Calculated properties

| Compound | Space group | System | Theory | Remark | Result | measured |
|---|---|---|---|---|---|---|
| Te<sub>2</sub>SO<sub>7</sub> | Pmn2<sub>1</sub> | C on the O site, Wyckoff site 4b, x = 0.24, y = 0.91, z = 0.87, growth conditions minimizing the defect formation energy | r²SCAN+rVV10 with HSE06 band edges | further charges may be stable | formation energy at the VBM for charge state +1 2.42 eV; formation energy at the VBM for charge state 0 4.12 eV; formation energy at the VBM for charge state -1 7.08 eV | - |
| Sr2V3O8 | C2/m | - | r²SCAN+U | - | rigidity modulus 45.0 GPa; Young's modulus E 120 GPa; Poisson ratio 0.33; mass density 4.46 g/cm3; bulk modulus B 116 GPa; universal anisotropy index (5G_V/G<sub>R</sub> + K<sub>V</sub>/K<sub>R</sub> − 6) 0.87 | - |
| BaYAuTe<sub>2</sub>Se | Cmcm | - | r²SCAN and r²SCAN+rVV10 | has imaginary modes | ε<sub>∞</sub> 8.52; n 2.92; linear birefringence 0.134; optical reflectivity at photon energies below E<sub>g</sub> 0.240; electronic polarizability α<sub>e</sub> 30.3 Å³ per formula unit; highest longitudinal-optic (LO) polar mode frequency 190 cm-1 | - |
| Ba<sub>2</sub>YAuO<sub>6</sub> | P4/mmm | P4/mmm chemical order, 33% hetero-pairs | HSE | - | density of states within about 0.4 eV of the Fermi energy 0.503 states/eV per atom | - |
| CsMgAlF6 | Imma | - | r²SCAN | - | energy above the hull (EAH) 0.0 meV/atom; cohesive energy 5.01 eV atom⁻¹; mass density 3.90 g/cm3 | - |
| La4PS3 | Pm-3m | - | r²SCAN+rVV10 | - | real part of the dielectric constant at a wavelength of 633 nm 0.48; optical dielectric constant (imaginary part, 633 nm) 1.9 | - |
| LiMgPdSn-type MnCoNiAl | - | - | r²SCAN + SOC | - | net spin magnetization 1.24 T | MnCoNiAl (alloy, Pm-3m): saturation moment per atom 1.175 μB (5 K, magnetisation isotherm to 50 kOe) |
| pyrochlore Lu2Ge2O7 | Fd-3m | - | r²SCAN | - | ion-clamped dielectric constant (r²SCAN) 4.09 | - |